Simulation summary

1. Pt3CdIn2 (space group P6/mmm): r2SCAN volume 20.4 Å³ per atom
2. rock-salt terbium mononitride: r2SCAN volume 15.0 Å³ per atom; vs experiment: volume = 15.01 Å³/atom (diffraction)
3. Fe(OH)Cl (space group #36): r2SCAN+U+rVV10 volume 12.9 Å³ per atom
4. yttrium rhodium germanide (Y2Rh3Ge) (space group #166): r2SCAN volume 17.6 Å³ per atom
5. ordered Na0.75Li0.25S (space group #156), -1% biaxial strain in the (0001) plane: LDA volume 18.9 Å³ per atom
6. ordered Mg0.5Hg0.5Se (space group #156): PET-OMat-S (machine-learned potential) volume 28.8 Å³ per atom
7. Sr-Pd-Bi compound SrPd2Bi2 (space group #129): PBE volume 26.3 Å³ per atom
8. Hf4CP (space group #160): r2SCAN volume 18.0 Å³ per atom
9. lutetium iridium hydride (Lu3Ir3H) (space group #47): r2SCAN+rVV10 volume 16.2 Å³ per atom
10. HfHg (space group P4/mmm): r2SCAN volume 20.6 Å³ per atom
11. YNbSe2Br5 (space group #22): r2SCAN+D4 volume 31.6 Å³ per atom
12. lithium manganese phosphide (LiMnP) (space group #62): HSE06 volume 16.1 Å³ per atom
13. L10 AuCu (space group P4/mmm), at 12 GPa: PBE volume 13.9 Å³ per atom; vs experiment: AuCu (P4/mmm) at ambient pressure: volume = 14.39 Å³/atom (diffraction)
14. NiAs-type SnCu, at 4 GPa: r2SCAN volume 17.9 Å³ per atom; vs experiment: SnCu (P63/mmc) at ambient pressure: volume = 19.33 Å³/atom (diffraction)
15. potassium iridium antimonide (KIr2Sb2) (space group #139): r2SCAN volume 25.4 Å³ per atom
16. NbHfCN (space group P4/mmm): r2SCAN volume 11.5 Å³ per atom